First-principles data

| Formula | Space group | System | Theory | V/N [Å³ per atom] | expt. |
|---|---|---|---|---|---|
| Ba3CdTa2O9 | P-3m1 | - | r2SCANh | 14.4 | - |
| Hf3C2N | P-3m1 | - | rVV10 | 12.5 | - |
| Ti3Zn3N | Fd-3m | - | r²SCAN | 13.2 | - |
| AgIn2AlTe4 | P3m1 | - | r²SCAN | 33.9 | - |
| MnRhGe | Pnma | - | r²SCAN | 14.9 | MnRhGe (Ima2): volume 14.71 Å³/atom (diffraction) |
| La2MnN3 | Immm | - | r2SCAN+rVV10 | 15.1 | - |
| Mn5Al2C3 | R-3m | - | r²SCAN | 10.8 | - |
| AgW2O2F9 | P2/c | - | r2SCAN+rVV10 | 13.2 | - |
| Pt2NiCu3 | C2/m | - | PBEsol | 12.5 | - |
| PbHg2Te3 | P-3m1 | 1 GPa | r²SCAN | 29.7 | - |
| YInN2 | I-42d | - | MACE-MPA-0 (machine-learned potential) | 17.5 | - |
| Rb3YCl6 | C2/c | - | r2SCAN+rVV10 | 31.0 | - |